Bi3O5 (space group P-1); r2SCAN + SOC (remark: The undoped crystal's own electrons and holes change the coefficient by 10 μV/K or more up to 10¹⁸ per cm³ at 900 K, and the second set's often at heavier doping and lower temperature too. Those values hang on the gap, and on giving electrons and holes the same relaxation time. r2SCAN usually makes a gap too narrow. HSE06 gives these bands a gap of 2.10 eV); undoped Seebeck coefficient (900 K) -358 μV/K
Bi2Rb2SSc2 (space group I4/mmm); r2SCAN+rVV10; states at Fermi level with spin-orbit coupling 0.06 per eV per atom
La4N2TeSe2 (space group C2/m); r2SCAN+rVV10; field gradient Vzz (Se) -3.54 ×10²¹ V/m²; field gradient's asymmetry (Se) 0.29
LaCuW2O8 (space group P-1); r2SCAN; quadrupole coupling size (Cu) 55.2 MHz; highest NQR line (Cu) 29.1 MHz
SnS on HgI2; r2SCAN+rVV10; binding energy 12.0 meV/Å²; spacing 3.48 Å; interface dipole -0.0467 eV
BaScSn (space group P4/nmm); PBEsol (remark: without LO-TO splitting); highest zone-center phonon 207 cm-1
Cr7C3 (space group Pnma); r2SCAN; volume 9.4 Å³/atom [measured: volume = 9.63 Å³/atom (diffraction)]
Au11LaPd (space group C2/m); r2SCAN; elastic constant (C44) 37.2 GPa; elastic constant (C55) 30.1 GPa; elastic constant (C66) 24.4 GPa; elastic constant (C15) -1.5 GPa; elastic constant (C25) -4.7 GPa; elastic constant (C35) -1.7 GPa
S3SnSr (space group Pnma), Sn_S, multiplicity 4, Wyckoff letter c, fractional position 0.47, 0.25, 0.1; DD-RSH-CAM; transition level above valence band (+4/+2) 0.94 eV; transition level below conduction band (+4/+2) 0.98 eV; transition level above valence band (+2/+1) 1.07 eV; transition level below conduction band (+2/+1) 0.85 eV; transition level above valence band (-1/-2) 1.72 eV; transition level below conduction band (-1/-2) 0.21 eV
CoO6PtSb (space group P42nm); HSE06; theoretical least direct gap 2.23 eV; theoretical band gap with spin-orbit coupling 2.19 eV
BaLiMnO3 (space group Cmcm); r2SCAN+U; vibrational free energy (50 K) 57 meV/atom; vibrational free energy (100 K) 55 meV/atom; vibrational free energy (200 K) 44 meV/atom; vibrational free energy (298 K) 25 meV/atom; vibrational free energy (600 K) -72 meV/atom; vibrational free energy (1000 K) -258 meV/atom
Sc3WRu4 (space group Im-3m), (321) surface; r2SCAN; surface energy 2.49 J/m2
β-O3W (space group Pbcn), S_O, 8d: 0.22, 0.49, 0.01; r2SCAN with HSE06 band edges (remark: further charges may be stable); emission width at 300 K (hole capture at charge 0) 0.63 eV
CeK3Pu2S6 (space group C2/m); r2SCAN+rVV10; energy above hull 0.0 meV/atom; cohesive energy 4.78 eV/atom; density 4.77 g/cm³; formation energy with spin-orbit coupling -2.018 eV/atom
cobalt (110) (Fm-3m)/thorium(IV) phosphide (110) (I-43d); r2SCAN+rVV10; shortest distance across 2.22 Å; interface dipole 0.32 eV
Gd5Pb3 (space group P63/mcm); r2SCAN; volume 30.6 Å³/atom